paraelectric SbSI: calculated and measured properties

### Volume
| source | value | notes |
|---|---|---|
| DFT-PBEsol | 28.97 Å³/atom | calculated |
| r2SCAN0 | 31.55 Å³/atom | calculated |
| SevenNet-l3i5+D3(BJ) (machine-learned potential) | 28.92 Å³/atom | calculated |
| LAK | 33.6 Å³/atom | calculated |
| optB88-vdW | 30.76 Å³/atom | calculated |
| DFT-HSE06 | 32.2 Å³/atom | calculated |
| r2SCAN+D3(BJ) | 30.12 Å³/atom | calculated |
| vdW-DF-cx | 28.19 Å³/atom | calculated |
| DFT-r2SCAN | 31.97 Å³/atom | calculated |
| PBE0 | 32.73 Å³/atom | calculated |
| HSEsol | 29.42 Å³/atom | calculated |
| BEEF-vdW | 34.66 Å³/atom | calculated |
| DFT-PBE | 33.99 Å³/atom | calculated |
| PET-MAD-S 1.6+D3(BJ) (machine-learned potential) | 29.99 Å³/atom | calculated |
| measured | 29.49 Å³/atom | diffraction |
| measured | 29.73 Å³/atom | diffraction |

### Density
| source | value | notes |
|---|---|---|
| HSEsol | 5.28 g/cm³ | calculated |
| r2SCAN+rVV10 | 5.17 g/cm³ | calculated |
| rev-vdW-DF2 | 5.2 g/cm³ | calculated |
| optB86b-vdW | 5.02 g/cm³ | calculated |
| r2SCAN+D3(BJ) | 5.159 g/cm³ | calculated |
| r2SCAN+D4 | 5.08 g/cm³ | calculated |
| measured | 5.33 g/cm³ | 308 K, X-ray |

### Band gap
| source | value | notes |
|---|---|---|
| G0W0 from HSE06, on the r2SCAN+rVV10 structure | 2.59 eV | calculated |
| rev-vdW-DF2 | 1.51 eV | calculated |
| DFT-r2SCAN | 1.93 eV | calculated |
| DD-r2SCANH with spin-orbit coupling, on the r2SCAN+rVV10 structure | 2.18 eV | calculated |
| r2SCAN0, on the r2SCAN+rVV10 structure | 3.06 eV | calculated |
| PBE0 | 2.99 eV | calculated |
| OFR2 | 1.71 eV | calculated |
| TASK, on the r2SCAN+rVV10 structure | 2.40 eV | calculated |
| rVV10 | 1.46 eV | calculated |
| r2SCAN with spin-orbit coupling, on the r2SCAN+rVV10 structure | 1.68 eV | calculated |
| DFT (LDA) | 1.44 eV | calculated |
| DFT-PBEsol | 1.49 eV | calculated |
| DFT-PBE | 1.64 eV | calculated |
| DFT-HSE06 | 2.27 eV | calculated |
| measured | 1.89 eV | paraelectric orthorhombic Pnma, single crystal, 300 K, optical absorption spectroscopy |

### Direct gap
| source | value | notes |
|---|---|---|
| PBE+D3 | 1.62 eV | calculated |
| PBE0 | 3.16 eV | calculated |
| r2SCANh | 2.55 eV | calculated |
| HSE06, corrected for spin-orbit coupling | 2.31 eV | calculated |
| revPBE+D3 | 1.61 eV | calculated |
| DFT (LDA) | 1.54 eV | calculated |
| DFT-r2SCAN | 2.04 eV | calculated |
| QSGW with the vertex, on the r2SCAN+rVV10 structure | 2.66 eV | calculated |
| DFT-PBEsol | 1.59 eV | calculated |
| DFT-HSE06 | 2.39 eV | calculated |
| G0W0 from PBE, on the r2SCAN+rVV10 structure | 2.42 eV | calculated |
| DFT-PBE | 1.78 eV | calculated |
| r2SCAN+rVV10 | 1.96 eV | calculated |
| r2SCAN+D4 | 2.02 eV | calculated |
| measured | 1.88 eV | smallest direct gap, paraelectric, along c, 298 K, E parallel to c, absorption edge |